Calculated properties

## V3Ga2O8 (space group Cmce), (001) slab, Ga termination above 2 O and, on the other side, V2O4 termination above Ga
DFT-r2SCAN results
surface energy averaged over both terminations: 1.21 J m⁻²
tensile surface stress averaged over both faces and all in-plane directions: 0.8 N/m

## Pd9MnSc2 (space group P4/mmm)
DFT-r2SCAN results
avg. Bader charge (Sc): 1.66 e
avg. Bader charge (Mn): 0.96 e
avg. Bader charge (Pd): -0.48 e

## Rh2BaB2 (space group I4/mmm), (101) slab, 7.3 Å film
DFT-HSE06 results
remark: doubtful: it includes the strain energy of another functional's geometry
surface energy σ: 1.4 J m⁻²

## NpCrOSe2 (space group C2/m), neptunium-237 Mössbauer spectra
DFT-r2SCAN results
chemical isomer shift of neptunium with respect to NpAl2: 24 mm/s

## claudetite II (As2O3)
r2SCAN+rVV10 results
remark: without LO-TO splitting
highest Γ-point phonon frequency: 828 cm-1
observed: highest zone-centre phonon 814 cm⁻¹ (Raman)

## Mo2CrO6 (space group Pnnm)
r2SCAN+U results
mass density: 5.75 g/cm^3
formation energy with respect to competing phases: 15 meV per atom
DOS(E_F): 0.25 per eV per atom

## Sn2TiO6 (space group P-31m)
WC results
average volume per atom: 11 Å^3/atom

## InAu6Zr (space group Pmm2)
DFT-r2SCAN results
electronic density of states N(E_F) with SO coupling: 0.41 per eV per atom